Calculated properties

PET-OMat-S (machine-learned potential) gives LaScHfPt2 (I-4m2, tetragonal) a heat of formation of -0.98 eV/atom.

RS-DDH gives KBiTi2O6 (Pmm2, orthorhombic) a calculated direct band gap of 5.183 eV. In the lab, K0.5Bi0.5TiO3 (alloy, P4mm) shows an optical gap of 3.01 eV (ceramic, direct, (αhν)^2 plot, UV-visible Tauc plot).

GGA-PBEsol predicts that Pd4InGaAl4 (C2/m, monoclinic) has a speed of sound (longitudinal, polycrystalline) of 5.425 km/s, a polycrystalline transverse sound velocity of 2.850 km/s and a Debye temperature from elastic wave velocities of 372.4 K.

r²SCAN predicts that a KN3(11-20) slab (R-3m, rhombohedral) (4.1 Å film) has a surface electron affinity of 0.66 eV.

r²SCAN gives Pd6AuIn (P-6m2, hexagonal) an average Bader charge of Pd of -0.11 e, an average Bader charge of Au of -0.17 e and an average Bader charge of In of 0.86 e.

r²SCAN gives Sc5Pd6Al (Immm, orthorhombic) an absorption cross section per unit volume of a small sphere in water from 400 to 700 nm of 30 μm²/μm³ and an absorption cross section per unit volume of a small sphere in water from 700 to 1350 nm of 5.8 μm²/μm³.

r²SCAN predicts that Nb4Ge2C (Pbam, orthorhombic) has an Im ε_inter at ħω = 3 eV of 17 and an Im ε_inter at ħω = 5 eV of 12.

r²SCAN predicts that RbLiCdSe2 (I-4m2) has a lattice parameter a of 4.341 Å, a c-axis length of 14.40 Å, a crystallographic density D_x of 4.441 g/cm³, a ⟨d_NN⟩ of 2.869 Å and an average distance between Se and its 4 nearest neighbours of 2.663 Å.

r2SCAN+rVV10 predicts that NaAgGa2Cl8 (P-3, trigonal) has a distance to the convex hull of 50 meV/atom, an atomisation energy per atom of 3.12 eV/atom and a crystallographic density D_x of 2.96 g/cm³.

r2SCAN+rVV10 predicts that Ba6RhP2Cl3 (C2/m, monoclinic) has a principal EFG component V_zz at the Rh site of 0.22 ×10²¹ V/m², an EFG asymmetry parameter η at the Rh site of 0.81, a principal EFG component V_zz at the P site of 1.62 ×10²¹ V/m² and an EFG asymmetry parameter η at the P site of 0.01.

vdW-DF-cx predicts that CdFe2SiP (I4mm, tetragonal) (remark: doubtful: it includes the strain energy of another functional's geometry) has a heat of formation of -0.28 eV/atom.

r²SCAN gives MgCo (Fd-3m, cubic) an atomic volume of 15.2 Å³/atom. In the lab, MgCo (Fd-3m) shows a volume of 15.57 Å³/atom (diffraction).

r²SCAN gives La3Cu2In7 (R-3m) a R at λ = 450 nm of 58 %, a R at λ = 550 nm of 60 %, a R at λ = 633 nm of 62 % and a R at λ = 650 nm of 62 %.

r2SCAN+rVV10 gives germanium-silicon-tellurium-selenium glass (27 at.% Ge, 5 at.% Si, 21 at.% Te and 47 at.% Se) (remark: a learned potential made the glass) an average Born effective charge of Ge of 2.25 e, an average Born effective charge of Se of -1.41 e, an average Born effective charge of Si of 2.39 e and an average Born effective charge of Te of -0.42 e.

r2SCAN+rVV10 predicts that amorphous Al54B26Si20 oxynitride with 5% N (remark: a learned potential made the glass) has a dens. of 2.650 g/cm³, an E-modulus of 97.911 GPa, a mean cationic coordination number ⟨CN⟩ of 3.996, an average bond distance of 1.687 Å and a formation energy per atom of -2.857 eV/atom.

r²SCAN predicts that α-ZnP2O6 (at 600 K) has a lattice thermal conductivity along the a axis within a single 100 nm grain of 1.5 W m-1 K-1, an intragranular κ_lat along the b axis (grain size 100 nm) of 1.4 W m-1 K-1 and a lattice thermal conductivity κ_L of an individual 100 nm crystallite along the c axis of 4.2 W m-1 K-1.

r²SCAN predicts that CdAm6Si2S14 (P3, trigonal) has a partial DOS of Cd 4d states at E_F per eV and Cd atom of 0.022, a partial DOS of Am 6d states at E_F per eV and Am atom of 0.050, a partial DOS of Am 5f states at E_F per eV and Am atom of 1.23, a partial DOS of Si 3p states at E_F per eV and Si atom of 0.007 and a partial DOS of S 3p states at E_F per eV and S atom of 0.18.

r²SCAN gives monoclinic As2Se3 (P21/c, monoclinic) a fixed-lattice el-ph contribution to dE_g/dT at 300 K of -0.74 meV/K, a zero-point vibrational correction to the bandgap without lattice expansion of -93 meV and a constant-volume vibrational band-gap renormalisation at 300 K of -260 meV.

r²SCAN gives Nb2Rh2GaSb (I-42d, tetragonal) (remark: signs depend on the cell's orientation) a piezoelectric strain coefficient d14 of 5.5 pC/N and a piezoelectric strain coefficient d36 of 6.0 pC/N.

r2SCAN+rVV10 gives HZO glass (Zr:Hf = 56:44) (remark: a learned potential made the glass; this method failed its lab check; its conductivities tend to be low) a k_AF (T = 300 K) of 0.934 W m-1 K-1 and a thermal diffusivity α at 300 K of 0.366 mm²/s.

r²SCAN predicts that iridium-193 Mössbauer spectra of GaIrS (Pmn21, orthorhombic) has a δ(Ir) relative to metallic Ir of -0.55 mm/s.

r2SCAN+rVV10 with HSE06 band edges gives NaYS2 (0001) with a TiS2 (0001) overlayer a hole barrier from TiS2 into NaYS2 of -0.05 eV and an electron barrier from NaYS2 into TiS2 of -2.62 eV.

r2SCAN with HSE06's shift gives Ta18.7Sc7.3Ti4.1La1.6O68.3 glass (remark: a learned potential made the glass) a calculated E_g (Tauc) of 4.467 eV and a n (λ = 633 nm) of 2.144.

r²SCAN predicts that La3BeInS7 (P63, hexagonal) has a bulk modulus B of 54 GPa.

r2SCAN+rVV10 predicts that AgGa2AsSe2 (I-4m2) has a m_e* of 0.08 m0.

r²SCAN predicts that a VCoP(210) slab (Pnma, orthorhombic) has a workfunction of 4.51 eV.

r2SCAN+rVV10 gives Ti3VTe6 (R-3, rhombohedral) a bulk modulus B of 46 GPa.

r²SCAN gives Ba2NbO4 (I4/mmm, tetragonal) a distance between the nearest niobium and oxygen atoms of 2.05 Å and a distance between the nearest barium and oxygen atoms of 2.68 Å.

r²SCAN predicts that ScAuGa (P-6m2) has an atomic volume of 18.3 Å³/atom.

r²SCAN predicts that a neutral N vacancy in CsZr2N3 (I4/mmm) (N-rich) has an energy of formation of 3.41 eV.

HSE03 gives ZrPt2Ga (P63/mmc) a calculated band gap E_g of 0.00 eV.

r2SCAN+rVV10 predicts that CdIn4P4S (R3m) (at 300 K) has a frequency ω at which the normalized cumulative κ_L reaches 50% of 48 1/cm and a frequency ω at which the normalized cumulative κ_L reaches 90% of 90 1/cm.